Calculated properties

Calculations on Y$_2$Pt$_9$Sb in P4/mmm with HSE yield a mean density of states in a window of roughly ±0.4 eV centred on E$_F$ of 0.363 states/eV per atom. Calculations on K$_2$MnSe$_2$ in Ibam with GGA-PBEsol (remark: not the ground state) yield an atomic volume of 29.5 A^3/atom. As measured, K2MnSe2 (Ibam) has a volume of 30.44 Å³/atom (diffraction). Calculations on Tl$_3$TaO$_4$ in Imm2 with r²SCAN yield an electronic part of the relative permittivity (ε$_{el}$) of 4.59, a frequency of the lowest-lying optic mode at the zone centre of 24 cm-1 and a highest zone-centre phonon wavenumber with the longitudinal-optical (LO) correction of 848 cm-1. Calculations on K$_4$(Se$_2$)(SeH)$_2$ in C2/m with HSE yield a calculated minimum direct energy gap of 2.54 eV and a calculated SOC-corrected band gap of 2.31 eV. With r2SCAN+rVV10, we obtain for monoclinic Cs3Sr2USe6 (cesium strontium uranium selenide) in C2/m a conduction-band effective mass of 8.10 m0. Calculations on LaAlSi$_2$ in P$\bar{3}$m1 with SG4 yield a mean density of states in a window of roughly ±0.2 eV centred on E$_F$ of 0.316 states/eV per atom. Calculations on Mo$_2$MnB$_2$ (221) in P4/mbm with r²SCAN yield a surface energy σ of 3.27 J/m2. Calculations on Ca$_2$Mn$_2$Ni$_{15}$ in R$\bar{3}$m with r2SCAN+SOC yield a magneto-crystalline anisotropy energy density K$_{MCA}$ of 1.43 MJ/m³, a magnetic anisotropy energy (MAE) of 0.13 meV per magnetic atom, an anisotropy field B$_a$ of 4.5 T, a magnetic hardness parameter κ of 1.69, an upper limit of the energy product of 125 kJ/m³ and a magnetic polarization J (spin only) of 0.79 T. With r2SCAN+SOC, we obtain for ordered SiTe$_{1.5}$S$_{0.5}$ in Cm (remark: The undoped crystal's own electrons and holes change the coefficient by 10 μV/K or more up to 10¹⁹ per cm³ at 900 K, and the second set's often at heavier doping and lower temperature too. Those values hang on the gap, and on giving electrons and holes the same relaxation time. r2SCAN usually makes a gap too narrow. HSE06 gives these bands a gap of 1.38 eV) a Seebeck coefficient along the maximum-conductivity direction at zero doping and T = 600 K of -489 uV/K, a Seebeck coefficient along the maximum-conductivity direction at zero doping and T = 900 K of -378 uV/K, a thermopower S at 600 K (undoped, direction of second-highest electrical conductivity) of -515 uV/K, a thermopower S at 900 K (undoped, direction of second-highest electrical conductivity) of -368 uV/K, an intrinsic S at T = 600 K along the principal axis with the smallest σ of -129 uV/K and an intrinsic S at T = 900 K along the principal axis with the smallest σ of -116 uV/K. With r²SCAN, we obtain for Ti$_2$MoSi$_6$ in C222 an interband part of Im ε(ω) at a photon energy of 3 eV of 18 and an interband part of Im ε(ω) at a photon energy of 5 eV of 24. With r²SCAN, we obtain for ZnUO$_4$ (010) in P2/c a surface energy σ of 0.80 J/m2. Calculations on CaGeTe$_2$ in Pm with r2SCAN+rVV10 yield a ⟨q$_{Bader}$⟩(Ca) of 1.46 e, a ⟨q$_{Bader}$⟩(Ge) of 0.43 e and a ⟨q$_{Bader}$⟩(Te) of -0.94 e. Calculations on BaY$_2$GeN$_4$ in Cmcm (at T = 600 K) with r²SCAN yield an a-axis lattice thermal conductivity of a single 100 nm grain of 3.7 W/(m K), an intragranular κ$_{lat}$ along the b axis (grain size 100 nm) of 2.2 W/(m K) and an intragrain lattice thermal conductivity along c for a grain size of 100 nm of 2.5 W/(m K). Calculations on monoclinic CsCoPuCl6 (cesium cobalt plutonium chloride) in C2 with r2SCAN+U yield an energy above hull (E$_{hull}$) of 38 meV per atom and a ρ$_{calc}$ of 3.46 g/cm^3. With r2SCAN+rVV10, we obtain for Tl2NbBr4Cl2 in C2/m a Nb-site μ$_{spin}$ magnitude (incl. SOC) of 0.60 μB. With r²SCAN, we obtain for Y$_3$Mg$_7$Pt$_4$ in C2/m a calculated SOC-corrected band gap of 0.00 eV.